Computed values

We ran r2SCAN meta-GGA on TiMo (Cmmm) and found that its density is 7.50 g/cm³, its cohesive energy is 5.23 eV/atom and its states at Fermi level is 1.35 per eV per atom.
We ran r2SCAN+D4 on zirconium tritelluride (ZrTe3) (#59) and found that its energy of formation is -0.8 eV/atom.
We ran DFT (PBEsol) on CsO3Cl (#160) (lattice fixed to that of RbO3Cl) and found that its theoretical band gap is 5.0 eV.
When MnPtF6 (#12) is calculated with r2SCAN meta-GGA, the density is 2.97 g/cm³, the energy above competing phases is 97 meV/atom and the cohesive energy is 3.78 eV/atom. As measured, MnPtF6 (LiSbF6 type, R-3) has a density of 5.64 g/cm³ (powder).
We ran r2SCAN meta-GGA on caesium lithium tungstate (CsLiWO4) (#20) and found that its theoretical band gap is 5.2 eV.
When Na2CaGeO4 (#198) is calculated with r2SCAN meta-GGA, the theoretical band gap is 3.6 eV.
We ran PBE+D3(BJ) on a free-standing 2D crystal of HfSSe (#186) (1L) and found that its cleavage energy is 0.4 J/m2.
When VRu4Be3 (#229) is calculated with r2SCAN meta-GGA, the density is 8.78 g/cm³, the cohesive energy is 5.41 eV/atom and the states at Fermi level is 0.68 per eV per atom.
When antifluorite Rb2Se (Fm-3m) (+2.4% biaxial strain in the (001) plane) is calculated with DFT (PBE), the energy relative to the unstrained cell is 3.781 meV/atom and the mean in-plane stress, positive in tension is 0.639 GPa.
When AlB2-type TiB2 (P6/mmm) (at 1.5 GPa) is calculated with DFT (PBEsol), the density of states within about 0.2 eV of the Fermi level is 0.129 states/eV per atom, the Drude plasma energy (mean over directions) is 3.595 eV, the Drude plasma energy (in the basal plane) is 3.700 eV, the Drude plasma energy (along c) is 3.373 eV, the resistivity times mean free path, ρλ (mean over directions) is 22.95 10⁻¹⁶ Ω m² and the resistivity times mean free path, ρλ (in the basal plane) is 21.08 10⁻¹⁶ Ω m².
We ran r2SCAN meta-GGA on disodium tellurite (Na2TeO3) (#9) and found that its theoretical least direct gap is 3.66 eV.
We ran r2SCAN meta-GGA on IrGe (Pnma) (no spin) and found that its theoretical band gap is 0.0 eV. When IrGe (Pnma) is measured, the band gap is 0 eV (a metal, no gap).
We ran PET-OMat-S (machine-learned potential) on AuGaO2 (R-3m) and found that its volume is 13 Å³/atom.
We ran r2SCAN meta-GGA on Rh3Te2 (#63) and found that its volume is 18 Å³/atom. In the lab, it shows a volume of 17.70 Å³/atom (diffraction).
We ran DFT (PBEsol) on β-Pd3Mg (#221) and found that its bulk modulus is 152 GPa.
When In2GaN3 (#164) is calculated with DFT (PBEsol), the energy of formation is 0.1 eV/atom.
When the O_C defect (next to 2 Hf and 4 Zr) in ordered Hf0.5Zr0.5C (#123) (O doping level: 25%) is calculated with DFT (PBE), the density of states within about 0.4 eV of the Fermi level is 0.229 states/eV per atom.
We ran PBEsol+DMFT at 600 K, paramagnetic on lead manganese tungstate (Pb2MnWO6) (#225) and found that its largest instantaneous local moment along one axis by DMFT is 4.80 μB, its paramagnet's largest lasting local moment along one axis by DMFT is 4.8 μB and its gap of the paramagnet by DMFT is 2.3 eV.
When Li3BO3 (R3m) is calculated with PBE0, the energy of formation is -2.3 eV/atom.
We ran r2SCAN with independent particles and HSE06's gap, at 589 nm on LiYS2 (#166) and found that its birefringence at 589 nm, if that lies below the direct gap is 0.102 and its refractive index at 589 nm, if that lies below the direct gap is 2.41.
When CdAlBr4 (P-3) is calculated with DFT-LDA, the volume is 29 Å³/atom.
We ran r2SCAN+rVV10 on indium zinc sulfide (ZnIn2S4) (#186) and found that its net moment is 0.0 μB/atom.
When hcp Zn (P63/mmc) is calculated with r2SCAN meta-GGA, the resistivity times mean free path, ρλ (in the basal plane) is 10.30 10⁻¹⁶ Ω m² and the resistivity times mean free path, ρλ (along c) is 8.326 10⁻¹⁶ Ω m².
When NiHf2Te2 (P-3m1) is calculated with r2SCAN+rVV10, the density is 8.98 g/cm³, the cohesive energy is 5.13 eV/atom and the states at Fermi level is 0.833 per eV per atom.